DFT results

At the DFT (r2SCAN) level, Y2ZrZn in #123 (remark: The state that began with all its spins parallel has lost its moments, and lies 27 meV per spin above this order in r2SCAN, which is far less than parallel spins do in the model. So its spins don't follow the model, and none of these values can be relied on) shows a Neel temperature of 266 K, a mean field temperature of 407 K, a Curie Weiss temperature of -333 K and a magnon bandwidth of 251 meV.
According to EAM (force field), TaTiW2 in Pmma (4 + 4 superlattice) has a volume of 16.7 Å³ per atom.
At the HSE06+SOC level, CuIn3P2S2 in #115 shows a undoped Seebeck coefficient with scattering by density of states (600 K) of -817 μV/K and a undoped Seebeck coefficient with scattering by density of states (900 K) of -527 μV/K.
According to DFT (r2SCAN), Ca2NiRhSn2 in #26 has a bulk modulus of 75 GPa.
At the r²SCAN+rVV10 level, Rb2NaTmCl6 in #225 shows a hydrostatic bulk modulus of 25.5 GPa.
According to hybrid DFT (HSE06), C13H9N3O2 in P21 has a calculated least direct gap of 2.79 eV and a calculated band gap with spin-orbit coupling of 2.74 eV.
At the MACE-MPA-0 (machine-learned potential) level, PtNiCuAl3 in #99 shows a lowest optical phonon at the zone centre (negative if imaginary) of 74.17 cm⁻¹.
At the PBEsol+SOC level, L12-ordered CuAu3 shows a resistivity at 300 K of 6.0 μΩ cm. Experimentally, CuAu3 (Pm-3m) has a resistivity of 3.7 μΩ cm (298 K, ordered, phonon part only).
According to r²SCAN with HSE06 band edges, the interface between Er3Si5 and Si(110), with segregated Ge (remark: this method failed its lab check; 4f levels left out) has an electron barrier of 0.65 eV and a hole barrier of 0.47 eV.
At the r²SCAN+rVV10 level, Na(110) on PtCoO2(01−12) (delafossite structure) shows a spacing of 1.67 Å.
According to DFT (r2SCAN), Cu2Au5Zn in #139 has an interband ε2 (0.5 eV) of 83, an interband ε2 (0.75 eV) of 29, an interband ε2 (1 eV) of 15, an interband ε2 (1.25 eV) of 8.3, an interband ε2 (1.5 eV) of 5.5 and an interband ε2 (2 eV) of 5.2.
At the r²SCAN with HSE06 band edges level, H at an interstitial site (H_i) in Hf2ON2 in #1 (under the most favorable growth conditions for the defect) shows a formation energy with Fermi level at valence band top (charge +1) of -1.11 eV and a formation energy with Fermi level at valence band top (charge -1) of 3.36 eV.
According to PET-OMAD-S (machine-learned potential), In8Sn3 in C2/m (remark: without LO-TO splitting) has a top optical phonon of 105 cm⁻¹.
At the DFT (r2SCAN) level, Zr4Sn2CN in P-3m1 shows a shear modulus of 84.7 GPa, a Young's modulus of 212 GPa, a Poisson ratio of 0.25, a density of 7.38 g/cm³, a hydrostatic bulk modulus of 143 GPa and a universal anisotropy index of 0.06.
According to DFT (r2SCAN), Sr2MgZrS5 in Cmc21 has an elastic constant (C44) of 27.5 GPa, an elastic constant (C55) of 23.2 GPa and an elastic constant (C66) of 32.3 GPa.
According to r²SCAN+SOC, Ta2Ni3Se8 in #55 has a valence spin splitting of 0.00 meV, a valence spin splitting coefficient α of 0.00 eV Å, a conduction spin splitting of 0.00 meV and a conduction spin splitting coefficient α of 0.00 eV Å.
At the r²SCAN+U level, CrRh3O6 in Pbca shows a volume of 10.1 Å³ per atom.
According to hybrid DFT (HSE06), a vacancy on the In sublattice (V_In) in InAlO3 in #194 has a transition level above valence band (-2/-3) of 1.76 eV and a transition level below conduction band (-2/-3) of 2.30 eV.
At the DFT (r2SCAN) level, LaIrO4 in #14 shows a sizes of spin moments (with spin-orbit coupling, Ir) of 0.67 μB.
According to hybrid DFT (HSE06), ordered Cd0.5Zn0.5GeAs2 in #82 has a calculated least direct gap of 0.71 eV and a calculated band gap with spin-orbit coupling of 0.62 eV.
According to DFT (r2SCAN), Ba3ScN3 in #176 has a bulk modulus of 37 GPa.
At the DFT (r2SCAN) level, Hf8Ga4N(001) in #123 shows a surface energy of 1.96 J/m².
At the hybrid DFT (HSE06) level, BaAgBiSe3 in #11 shows a calculated least direct gap of 1.65 eV.
At the hybrid DFT (HSE06) level, BaTeO3 in P21/m shows a calculated band gap of 3.90 eV. When it is measured, the optical gap is 3.8 eV (from a Tauc plot for direct transitions, at an unstated temperature, by diffuse reflectance, on a powder).
According to DFT (r2SCAN), Ca2LaIn9 in #123 has a resistivity times mean free path along worst axis of 14.7 ×10⁻¹⁶ Ω m².
At the r²SCAN+U level, MnSnF6 in #148 shows a field gradient Vzz (Mn) of -0.68 ×10²¹ V/m², a field gradient's asymmetry (Mn) of 0.04, a quadrupole coupling size (Mn) of 5.42 MHz, a highest NQR line (Mn) of 1.63 MHz, a field gradient Vzz (Sn) of -0.88 ×10²¹ V/m² and a field gradient's asymmetry (Sn) of 0.01.
At the DFT (r2SCAN) level, K2CdGe2O6 in #20 shows a mean electron mass of 0.43 electron masses.
According to r²SCAN with HSE06 band edges, an O self-interstitial (O_i) in PbTi3O7 in #11 (remark: further charges may be stable) has a transition level above valence band (0/-2) of 1.40 eV and a transition level below conduction band (0/-2) of 1.92 eV.
At the r²SCAN+SOC level, LiTl2SrBr5 in #36 shows a r2SCAN gap with the coupling of 3.15 eV.
At the DFT (r2SCAN) level, LaZnAl11O19 in #186 shows a quadrupole coupling size (Zn) of 3.63 MHz and a highest NQR line (Zn) of 1.09 MHz.
According to r²SCAN+SOC, Fe5Ni4Cu in #2 has a magnetic anisotropy constant of 1.11 MJ/m³, a magnetic anisotropy energy of 0.087 meV per magnetic atom, a magnetic anisotropy field of 1.6 T, a magnetic hardness parameter of 0.66, a bound on the energy product of 628 kJ/m³ and a spin magnetisation of 1.78 T.
According to r²SCAN+U, weberite-type Na2NiGaF7 has a quadrupole coupling size (Ga) of 9.98 MHz and a highest NQR line (Ga) of 5.02 MHz.